In the laboratory, HoZn3P3 (P63/mmc, Z = 2, polycrystal, 295 K, powder X-ray diffraction) shows a volume of the conventional unit cell of 271.1 Å³.